r2SCAN predicts that In₂MgLi₅ (I4/mmm, #139) has a density of 3.18 g/cm³, an energy above competing phases of 55 meV/atom, a cohesive energy of 2.04 eV/atom and a states at Fermi level of 0.37 per eV per atom.
r2SCAN gives ScPt5B (P4/mmm) a field gradient Vzz (Sc) of -0.43 ×10²¹ V/m², a field gradient's asymmetry (Sc) of 0.00, a quadrupole coupling size (Sc) of 2.29 MHz, a highest NQR line (Sc) of 0.491 MHz, a field gradient Vzz (B) of 0.24 ×10²¹ V/m² and a field gradient's asymmetry (B) of 0.00.
r2SCAN predicts that Ta2Zn3Al14Ge (P21/m) has a mean ε2 of the transitions between bands from 800 to 2500 nm of 93.8, a mean absorption of a small sphere in water from 700 to 1350 nm of 2.0 μm² per μm³ and a mean absorption of a small sphere in water from 400 to 700 nm of 7.3 μm² per μm³.
r2SCAN gives Sn₅Mg₂ (P4/mbm, #127) a states at Fermi level with spin-orbit coupling of 0.41 per eV per atom.
r2SCAN predicts that ZrCa₆S₈ (Fm-3m, #225) has a net moment of 0.00 μB/atom.
r2SCAN+U gives Ce₂Si₂O₇ (P2₁/c, #14) an elastic constant (C11) of 136 GPa, an elastic constant (C12) of 54.9 GPa, an elastic constant (C13) of 47.3 GPa, an elastic constant (C22) of 155 GPa, an elastic constant (C23) of 76.4 GPa and an elastic constant (C33) of 170 GPa.
r2SCAN predicts that CoHo₂Ge₂ (C2/m, #12) has a states at the Fermi level per eV per atom of its element (Ho 5d) of 0.78, a states at the Fermi level per eV per atom of its element (Co 3d) of 0.70, a states at the Fermi level per eV per atom of its element (Ge 4s) of 0.017 and a states at the Fermi level per eV per atom of its element (Ge 4p) of 0.19.
LDA gives Au₅GeSb (P4/mmm, #123) a density of states within about 0.2 eV of the Fermi level of 0.241 states/eV per atom.
r2SCAN predicts that Ir₆RuFe (P4/mmm, #123) has a volume of 13.9 Å³/atom.
r2SCAN shifted to the HSE06 gap gives HfFr₂Te₃O₁₂ (R-3m, #166) a refractive index at long wavelengths of 1.89, an electronic permittivity of 3.59, a refractive index at 589 nm of 1.93, a birefringence at long wavelengths of 0.041, a birefringence at 589 nm of 0.047 and a Abbe number of 32.
r2SCAN+SOC gives Zn₂CuF₈ (P-1, #2) an orbital moments (spins along [−0.66 1 −0.14], Cu) of 0.014 μB and an orbital moments (spins along [0.11 0.31 1], Cu) of 0.031 μB.
r2SCAN+rVV10 gives the interface between Ag(001) and Mg-ended cubic perovskite-structured KMgF₃(001) (remark: this method failed a lab check: a work of adhesion's change between two substrates) a work of separation of 0.47 J/m², a work of adhesion (at most twice the metal's surface energy) of 0.47 J/m² and a contact angle of 129 degrees.
r2SCAN+D3(BJ) predicts that C11H6ClO3P (P-1) (at 1.5 GPa) has a volume of 10.1 Å³/atom. Experimentally, C11H6ClO3P (P-1) at ambient pressure has a volume of 11.48 Å³/atom (143 K, diffraction).
r2SCAN predicts that Li₂SrGeS₂Se₂ (C2, #5) (+2% biaxial strain parallel to (001), zero out-of-plane strain) has a calculated band gap of 2.04 eV.
r2SCAN+rVV10 gives amorphous Hf65Mg27Sr8 oxynitride with 6% N (remark: a learned potential made the glass; this method failed its lab check; its conductivities tend to be low) a Allen-Feldman thermal conductivity (100 K) of 0.387 W/(m K), a Allen-Feldman thermal conductivity (150 K) of 0.535 W/(m K), a Allen-Feldman thermal conductivity (200 K) of 0.647 W/(m K), a Allen-Feldman thermal conductivity (250 K) of 0.728 W/(m K), a Allen-Feldman thermal conductivity (400 K) of 0.856 W/(m K) and a Allen-Feldman thermal conductivity (500 K) of 0.895 W/(m K).
r2SCAN predicts that Ga₅NiLu₃ (P-62m, #189) has a plasma energy (a) of 3.0 eV and a plasma energy (c) of 3.1 eV.
r2SCAN gives Cu₂CaO₄ (I4₁/a, #88) a strongest Raman line of 523 cm-1, a strongest Raman line percent of area of 43, a strongest Raman line efficiency of 2900 ×10⁻⁹ per cm per sr, a total Raman efficiency of 6900 ×10⁻⁹ per cm per sr and a mean electronic permittivity of 8.08.
r2SCAN+D3(BJ) gives a two-dimensional crystal of SnZrSe₄ (P2/c, #13) (1L) a cleavage energy of 0.30 J/m2.
r2SCAN+SOC predicts that holes in Cs(NH3)NH2 (Pnma) (remark: The holes are so heavy that they may hop rather than move in bands, which the calculation assumes) has a Seebeck coefficient at 600 K (doping 1e+18 per cm³) of 824 μV/K, a Seebeck coefficient at 600 K (doping 1e+19 per cm³) of 625 μV/K, a Seebeck coefficient at 600 K (doping 1e+20 per cm³) of 427 μV/K and a Seebeck coefficient at 600 K (doping 1e+21 per cm³) of 226 μV/K.
r2SCAN+U predicts that a random solid solution of CoPt₀.₂₅Sn₀.₇₅F₆ (R-3, #148) has a mixing energy of 0.7 meV/atom, an interaction parameter of 0.030 eV per shared site, a net spin moment of 0.00 μB/atom, a density of 4.92 g/cm³ and a volume above Vegard's law of -0.3 %.
phonons alone in r2SCAN, at 300 K predicts that Ga₆Er (P4/nbm, #125) has a mean free path of electrons at 300 K in r2SCAN of 10.0 nm.
r2SCAN+U+rVV10 predicts that CoAg₂I₄ (I-42m, #121) has a field gradient Vzz (I) of -20.4 ×10²¹ V/m², a field gradient's asymmetry (I) of 0.72, a quadrupole coupling size (I) of 340 MHz and a highest NQR line (I) of 94.2 MHz.
r2SCAN gives a SnP₃(01-12) slab (R-3m, #166) (terminated by half a layer of Sn over P) an outer atoms move out from slab middle (Sn) of -0.26 Å.
r2SCAN gives InNi₄Ca (F-43m, #216) a shear modulus of 56.2 GPa, a Young's modulus of 147 GPa, a Poisson ratio of 0.31, a density of 7.62 g/cm³, a hydrostatic bulk modulus of 126 GPa and a universal anisotropy index of 0.12.
r2SCAN gives Ru₂Hg₂O₇ (Fd-3m, #227) a volume of 12.2 Å³/atom. Experimentally, Ru2Hg2O7 (Fd-3m) has a volume of 12.06 Å³/atom (293 K, diffraction).
r2SCAN predicts that Cu₂BiLaO₂S₂ (P4mm, #99) has a field gradient Vzz (La) of 0.94 ×10²¹ V/m², a field gradient's asymmetry (La) of 0.00, a quadrupole coupling size (La) of 4.68 MHz, a highest NQR line (La) of 1.00 MHz, a field gradient Vzz (Bi) of -15.1 ×10²¹ V/m² and a field gradient's asymmetry (Bi) of 0.00.
r2SCAN+rVV10 with HSE06 band edges gives the P3₁21 GeO₂(10-10)/Cmc2₁ Mg₂PN₃(100) heterojunction a valence offset (film less substrate) of -0.80 eV and a conduction offset (film less substrate) of -0.52 eV.
r2SCAN gives LiCa2FeN2 (P42/mnm) a mean Bader basin volume (Li) of 3.7 Å³, a mean Bader basin volume (Ca) of 13.6 Å³, a mean Bader basin volume (Fe) of 23.9 Å³ and a mean Bader basin volume (N) of 19.7 Å³.
r2SCAN predicts that ZnPt₃Ca₂ (R-3m, #166) has a shear modulus of 52.8 GPa, a Young's modulus of 139 GPa, a Poisson ratio of 0.31, a density of 11 g/cm³, a hydrostatic bulk modulus of 124 GPa and a universal anisotropy index of 0.59.
r2SCAN predicts that Hf₃SiO₈ (P-43m, #215) has an energy above hull of 69 meV/atom, a cohesive energy of 7.43 eV/atom, a density of 9.20 g/cm³ and a formation energy with spin-orbit coupling of -3.553 eV/atom.
r2SCAN gives MnFe2Pt2Co (P4/mmm) a density of 12.65 g/cm³, a mean distance to the nearest neighbour of 2.568 Å, a lattice constant a of 2.831 Å, a lattice constant c of 10.08 Å and a mean distance from the Co site to its 12 nearest neighbours of 2.586 Å.
MACE-MPA-0 (machine-learned potential) gives NiCoHfSi₂ (Cccm, #66) a lowest optical phonon at the zone centre (negative if imaginary) of 71.55 cm⁻¹.